Calculated properties

Compound; Space group; Case; experiment; Theory; V/N [Å³ per atom]
MgHfPt2; P4/mmm, tetragonal; -; -; r2SCAN; 17.3
PbSi3Ge4; Pm, monoclinic; -; -; PET-OMat-S (machine-learned potential); 24.4
V4CrAl; C2/m, monoclinic; -; -; r2SCAN; 13.6
SrPt2Zn5; Immm, orthorhombic; -; -; r2SCAN; 18.6
CuCoRhF6; P312; -; -; PET-OMat-S (machine-learned potential); 12.5
BaSrAg2P2; P-3m1, trigonal; -; -; r2SCAN+rVV10; 24.3
HgAt2; P42/nmc; -; -; r2SCAN+D4+SOC; 44.5
CaRu2S5O; Cm, monoclinic; uniaxial [100] strain of +1%; -; PBEsol; 16.1
LiBaZr2F11; I4/m, tetragonal; -; volume 12.59 Å³/atom (293 K, diffraction); r2SCAN; 12.6
Ga3NP2; Imm2; -; -; PBEsol; 16.8
Ru2GaGe; Fm-3m, cubic; -; -; r2SCAN; 13.5
SrLaCuS3; Pnma, orthorhombic; -; -; r2SCAN; 22.4